Computed values

- krieselite (Al2GeO4F2), calculated at 300 K: DFT-r2SCAN median free path ℓ of the phonons that carry heat 90 nm, median group velocity of heat-carrying phonons 4.4 km s⁻¹, median τ of heat-carrying phonons 19 ps
- triclinic TiK2Si6O15 (#2), conduction-band electrons: HSE06 with spin–orbit coupling (remark: The electrons are so heavy that they may hop rather than move in bands, which the calculation assumes) (PF/τ)_max (300 K) 1.7 ×10¹⁰ W/(m K² s), (PF/τ)_max (600 K) 1.4 ×10¹⁰ W/(m K² s), (PF/τ)_max (900 K) 1.2 ×10¹⁰ W/(m K² s)
- tetragonal Zn2GeSe4 (#82): DFT-r2SCAN (remark: without LO-TO splitting) top zone-centre optical mode 285 cm^-1
- monoclinic SnTiO3 (#11), holes in the valence band: HSE06 with spin–orbit coupling (PF/τ)_max (300 K) 8.8 ×10¹⁰ W/(m K² s), (PF/τ)_max (600 K) 21 ×10¹⁰ W/(m K² s), (PF/τ)_max (900 K) 32 ×10¹⁰ W/(m K² s)
- orthorhombic W2O11P2 (#62): DFT-r2SCAN mass density 5.06 g/cm³, E_compound − E_competing phases -36 meV atom⁻¹, cohesive energy E_c 5.91 eV per atom
- orthorhombic GaNi2Hf2 (#65): DFT-r2SCAN unscreened plasma frequency 4.66 eV, RMS Fermi velocity 4.71 ×10⁵ m/s, ρλ 11.3 ×10⁻¹⁶ Ω m², minimum plasma energy ħω_p 3.22 eV, largest principal plasma frequency 5.93 eV, ρλ product along the best axis 7.37 ×10⁻¹⁶ Ω m²
- 1L-BiOBr on a Pb(100) electrode: r2SCAN+rVV10 work of adhesion W_adh for rigid separation 0.265 J/m^2, vertical distance between the monolayer and the surface 3.45 Å, WF of the contact 3.97 eV, vacuum level shift on adding the 2D layer 0.484 eV
- orthorhombic Zn2PdMgSr (#44): DFT-r2SCAN (remark: metallic, and in good metals electrons carry most of the heat) bulk/shear modulus ratio 2.67, longitudinal sound velocity v_L 3.86 km s⁻¹, transverse sound velocity 1.93 km s⁻¹, average acoustic velocity 2.16 km s⁻¹, T_Debye 232 K, κ_min 0.56 W/(m K)
- Pd2ZrSn (Fm-3m): HSEsol formation enthalpy -0.94 eV per atom
- trigonal Al2WV3C2 (#156): DFT-PBEsol compression modulus 193 GPa
- tetragonal Ga2AgLiSe4 (#82): DFT-r2SCAN hull distance 0.0 meV atom⁻¹, cohesive energy E_c 3.33 eV per atom, mass density 4.91 g/cm³
- scheelite-type ZnSrF4, strontium antisite on the zinc site (Sr_Zn): r2SCAN with HSE06 band edges transition level ε(0/+1) measured from the VBM 1.83 eV, transition level ε(0/+1) measured down from the CBM 5.78 eV
- IrCu4Zn (Cmmm): DFT-r2SCAN calculated electronic band gap 0.00 eV
- Ra2AcRuO6 (C2/m): DFT-r2SCAN largest sphere-integrated spin magnetic moment 1.63 μ_B
- ZnCN2 (I-42d), interstitial H: r2SCAN with HSE06 band edges zero-phonon line for electron capture in charge state 0 2.72 eV, lattice reorganization energy λ (e⁻ capture, initial q = 0) 2.48 eV
- tetragonal RhBa2O4 (#142), calculated at 300 K: DFT-r2SCAN (remark: metallic, and in good metals electrons carry most of the heat; the lattice part leaves out scattering by electrons, so may be too high) intragranular κ_lat along the a axis (grain size 100 nm) 2.5 W/(m K), lattice contribution to the thermal conductivity along b within one grain of size 100 nm 2.5 W/(m K), lattice thermal conductivity along the c axis within a single 100 nm grain 1.2 W/(m K)
- Rb2TcCl2F4 (C2/m): DFT-r2SCAN m*_DOS (electrons) 26 m₀, conduction-band effective DOS at 300 K 3.2e+21 per cm³, ΔE to next CB (same spin) 0.00 eV, hole effective mass m_h* 23 m₀, hole DOS effective mass 17 m₀, effective valence band density of states (300 K) 1.8e+21 per cm³
- monoclinic Al2CuY2 (#12): DFT-r2SCAN Bader partial charge averaged over Y sites 1.54 e, Bader partial charge averaged over Cu sites -1.86 e, Bader partial charge averaged over Al sites -0.61 e
- hexagonal NiDy2As2 (#194): DFT-r2SCAN perceptual lightness L* 70, a* value 0.00, CIELAB b* 3, C* value in CIELAB color space 3
- monoclinic Sn3Se2S2 (#12): r2SCAN+rVV10 bulk/shear modulus ratio 1.85, longitudinal sound velocity v_L 3.36 km s⁻¹, transverse sound velocity 1.88 km s⁻¹, average acoustic velocity 2.10 km s⁻¹, T_Debye 212 K, κ_min 0.46 W/(m K)
- orthorhombic N2H8S2O5 (#62): r2SCAN+rVV10 m*_DOS (electrons) 5.0 m₀, conduction-band effective DOS at 300 K 2.8e+20 per cm³, splitting between the lowest and second-lowest conduction bands 0.00 eV, hole effective mass m_h* 11 m₀, hole DOS effective mass 11 m₀, effective valence band density of states (300 K) 9.3e+20 per cm³
- IrTeSe2 (P1): DFT-r2SCAN bulk/shear modulus ratio 1.99, longitudinal sound velocity v_L 3.34 km s⁻¹, transverse sound velocity 1.83 km s⁻¹, average acoustic velocity 2.04 km s⁻¹, T_Debye 209 K, κ_min 0.46 W/(m K)
- trigonal Au3Ag7Sb (#156): DFT-r2SCAN formation enthalpy 0.06 eV per atom
- Sr7Bi3O2 (I4/mmm): r2SCAN+rVV10 modulus of elasticity in shear 22 GPa, Young's modulus 55 GPa
- monoclinic Ge4SeTe3 (#6), +1.6% axial strain in the [100] direction: DFT (LDA) (remark: doubtful: the gap is so narrow that the bands may be inverted) conduction-band effective mass 0.35 m₀
- tetragonal Au2EuGe2 (#139): DFT-PBEsol plasma frequency per spin channel 3.1 eV, Fermi-level DOS for each spin direction 0.25 per eV per atom, spin-resolved e–ph coupling parameter, either spin 0.41, transport EPC parameter in each spin channel 0.44
- hexagonal InPd2La(10-12) (#194), Pd-terminated, with LaPd beneath: DFT-r2SCAN surface energy per unit area 1.04 J/m^2
- monoclinic TaLaO4 (#15): DFT-r2SCAN volume 13.8 Å³ per atom [experiment: TaLaO4 (Cmc21): volume 13.72 Å³/atom (diffraction)]
- triclinic BaP8 (#2), barium-site vacancy (V_Ba), in the growth regime where the defect forms most readily: r2SCAN with HSE06 band edges (remark: further charges may be stable) defect formation enthalpy with the Fermi energy at midgap 1.85 eV
- monoclinic Ga3InP2Sb2 (#6), -3% axial strain in the [100] direction: HSEsol total energy per atom referenced to zero strain 9.631 meV atom⁻¹, σ_uniaxial (tensile > 0) -4.121 GPa
- monoclinic Si3CCl7 (#15): r2SCAN+rVV10 shortest Si–C distance 1.85 Å, shortest Si–Cl distance 2.02 Å
- monoclinic NpTlLiCl5 (#15): r2SCAN+rVV10 shifted to the HSE06 gap direct absorption onset at α = 1 μm⁻¹ 4.57 eV, calculated energy difference ΔE (absorption onset minus band gap) 0.78 eV, direct absorption onset at α = 10 μm⁻¹ 5.21 eV, direct-transition absorption coefficient α(589 nm) 0.00 per μm, ideal solar cell efficiency η (thickness L = 0.5 μm, direct absorption) 0.0 %